{"compound": "amorphous Sn0.58In0.42O1.79", "method": "r2SCAN+rVV10", "remark": "a learned potential made the glass; this method failed its lab check; its conductivities tend to be low", "κ at room temperature in the Allen-Feldman model [W/(m K)]": 0.782, "thermal diffusivity κ/(ρc) at room temperature [mm²/s]": 0.322}
{"compound": "La4AuAsS2", "space_group": "P2/m, monoclinic", "method": "r2SCAN+rVV10", "D(EF) with spin-orbit interaction [per eV per atom]": 0.69}
{"compound": "LiPbPO4", "space_group": "Pna21, orthorhombic", "method": "DFT-r2SCAN", "V/N [Å³ per atom]": 13.2, "measured": "volume 13.03 Å³/atom (diffraction)"}
{"compound": "SnTaS3", "space_group": "Pnma, orthorhombic", "method": "r2SCAN+rVV10", "imaginary part of the interband dielectric function at 3 eV": 5.3, "imaginary part of the interband dielectric function at 5 eV": 11}
{"compound": "Fe6Co2Al", "space_group": "R-3, rhombohedral", "system": "double counting: fixed, bands: r2scan, kelvin: 600", "method": "r2SCAN+DMFT at 600 K with a fixed double counting, paramagnetic", "gap in the paramagnetic DMFT spectral function [eV]": 0.0, "largest long-lived local moment of the paramagnet along a single axis from dynamical mean-field theory [μB]": 1.80, "maximum instantaneous local moment along a single axis (DMFT) [μB]": 2.33}
{"compound": "NdNi4Si (110)", "space_group": "Cmmm, orthorhombic", "system": "top layer NdNi, then Ni and, on the other side, top layer Ni, then NiSi", "method": "DFT-r2SCAN", "mean surface energy γ [J/m²]": 1.79, "average isotropic surface stress (positive = tensile) [N/m]": 2.1}
{"compound": "K3NaO2", "space_group": "P-4m2, tetragonal", "method": "DFT-PBEsol", "remark": "doubtful: two programs disagree under PBEsol", "directionally averaged hole effective mass (harmonic mean) [m0]": 3.973}
{"compound": "alpha-Zn2V2O7", "space_group": "C2/c, monoclinic", "system": "positive charge carriers (holes)", "method": "HSE06 with spin–orbit coupling", "Seebeck coefficient at 900 K and a carrier concentration of 1e+18 cm⁻³ [μV K⁻¹]": 753, "Seebeck coefficient at 900 K and a carrier concentration of 1e+19 cm⁻³ [μV K⁻¹]": 555, "Seebeck coefficient at 900 K and a carrier concentration of 1e+20 cm⁻³ [μV K⁻¹]": 356, "Seebeck coefficient at 900 K and a carrier concentration of 1e+21 cm⁻³ [μV K⁻¹]": 160}
{"compound": "orthorhombic FeTe2", "method": "revPBE+D3", "magnetization M [μB/atom]": 0.00}
{"compound": "LaAuO3", "space_group": "Pbcm, orthorhombic", "method": "DFT-r2SCAN", "frequency of the highest polar LO mode [cm-1]": 682}
{"compound": "TiWAs4", "space_group": "Cm, monoclinic", "method": "DFT-r2SCAN", "lightness (L*)": 76, "a* value": 2, "CIELAB b*": 0.00, "CIE 1976 a,b chroma": 2}
{"compound": "Sr3Zn2P4", "space_group": "C2/m, monoclinic", "system": "600 K", "method": "DFT-r2SCAN", "frequency at 50% cumulative lattice thermal conductivity [cm-1]": 54, "frequency at 90% cumulative lattice thermal conductivity [cm-1]": 134}
{"compound": "Ba4IrO6", "space_group": "R-3c, rhombohedral", "method": "DFT-PBEsol", "magnetization M [μB/atom]": 0.09}
{"compound": "Pd5BiSb", "space_group": "P4/mmm, tetragonal", "method": "DFT-r2SCAN", "shortest Pd–Sb distance [Å]": 2.64, "shortest Pd–Bi distance [Å]": 2.92, "minimum Pd–Pd interatomic distance [Å]": 2.92}
{"compound": "NaMgAl(SO4)3", "space_group": "R3c", "method": "DFT-r2SCAN", "electron mass m* in the basal (ab) plane [m0]": 0.53, "electron effective mass along the c axis [m0]": 0.56}
{"compound": "CsK2LaI6", "space_group": "R3, rhombohedral", "method": "r2SCAN+rVV10", "energy above the convex hull [meV per atom]": 66, "E_coh [eV per atom]": 3.26, "ρ_calc [g cm⁻³]": 3.65, "ΔEf with SOC [eV per atom]": -1.684}
{"compound": "Rb2SnSb", "space_group": "Pbcm, orthorhombic", "method": "r2SCAN+rVV10", "Sn 5s partial density of states at the Fermi level per eV per Sn atom": 0.028, "Sn 5p partial density of states at the Fermi level per eV per Sn atom": 0.27, "Sb 5s partial density of states at the Fermi level per eV per Sb atom": 0.003, "Sb 5p partial density of states at the Fermi level per eV per Sb atom": 0.092}
{"compound": "WS1.485Te0.515", "space_group": "R3m, rhombohedral", "system": "configurationally random alloy", "method": "DFT-HSE06", "theoretical Eg^SOC [eV]": 1.47, "theoretical lowest direct bandgap [eV]": 2.00, "theoretical band-gap bowing [eV]": -0.20}
{"compound": "Sc3CuO", "space_group": "P4/mbm", "system": "(101) surface, ending in Sc over ScCuO", "method": "DFT-r2SCAN", "specific surface energy [J/m²]": 1.50}
{"compound": "CsAlSiO4", "space_group": "Pna21", "method": "DFT-r2SCAN", "root-mean-square displacement of Cs along one axis at 298 K [Å]": 0.136, "root-mean-square displacement of Al along one axis at 298 K [Å]": 0.081, "root-mean-square displacement of Si along one axis at 298 K [Å]": 0.079, "root-mean-square displacement of O along one axis at 298 K [Å]": 0.121}
{"compound": "TaOI2Cl (100)", "space_group": "C2/m, monoclinic", "method": "r2SCAN+rVV10", "specific surface energy [J/m²]": 0.15}
{"compound": "CeHgBr6", "space_group": "P-31m, trigonal", "method": "r2SCAN+rVV10", "energy above the convex hull [meV per atom]": 57, "E_coh [eV per atom]": 2.99, "ρ_calc [g cm⁻³]": 5.08, "ΔEf with SOC [eV per atom]": -1.243}
{"compound": "CaB2O4", "space_group": "Cc", "method": "r2SCAN shifted to the HSE06 gap", "n (λ = 589 nm, E at 42° to a)": 1.68, "nb(589 nm)": 1.68, "refractive index at 589 nm at 25° to the c axis": 1.71}
{"compound": "RbPbBiBr6", "space_group": "P-31c, trigonal", "method": "r2SCAN+rVV10", "in-plane (ab) hole effective mass [m0]": 17, "hole mass parallel to the c-axis [m0]": 5.2}
{"compound": "ScRh4Zn3", "space_group": "R-3m, rhombohedral", "method": "DFT-r2SCAN", "density of states at the Fermi energy [per eV per atom]": 0.43}
{"compound": "Li4Cr3Ti5O16", "space_group": "Cm, monoclinic", "method": "r2SCAN+U", "magnetization M [μB/atom]": 0.04}
{"compound": "C8H12N6NiO2S2", "space_group": "P21/c, monoclinic", "method": "r2SCAN+rVV10", "mean Bader charge on nickel atoms [e]": 1.40, "mean Bader charge on carbon atoms [e]": 0.78, "mean Bader charge on oxygen atoms [e]": -1.31, "mean Bader charge on nitrogen atoms [e]": -1.43, "mean Bader charge on hydrogen atoms [e]": 0.09, "mean Bader charge on sulfur atoms [e]": 1.27}
{"compound": "Sr2CdH6", "space_group": "I4/mmm", "method": "DFT-r2SCAN", "ρ_calc [g cm⁻³]": 4.188, "mean distance to the closest neighbouring atom [Å]": 2.161, "unit-cell parameter a [Å]": 4.090, "lattice parameter c [Å]": 13.93, "mean Sr-site bond distance (CN = 4) [Å]": 2.435}
{"compound": "In2AlN2As", "space_group": "Imm2, orthorhombic", "method": "rev-vdW-DF2", "DOS near EF (about ±0.2 eV) [states/eV per atom]": 0.042}
{"compound": "SrCu3", "space_group": "Pmmn, orthorhombic", "method": "DFT-r2SCAN", "mean Bader charge on strontium atoms [e]": 1.34, "mean Bader charge on copper atoms [e]": -0.45}
{"compound": "LaPtO4", "space_group": "P-1, triclinic", "system": "at the lattice parameters of LaNiO4", "method": "DFT-r2SCAN", "frequency of the lowest Γ-point optical mode (negative values denote imaginary frequencies) [cm-1]": 80.46}
{"compound": "KNiPaS3", "space_group": "Cmcm", "method": "r2SCAN with spin–orbit coupling", "spin-splitting energy ΔE (VB) [meV]": 0.00, "VB spin-splitting coefficient α [eV Å]": 0.00, "SOC-induced conduction-band spin splitting [meV]": 0.00, "conduction-band spin-splitting constant α [eV Å]": 0.00}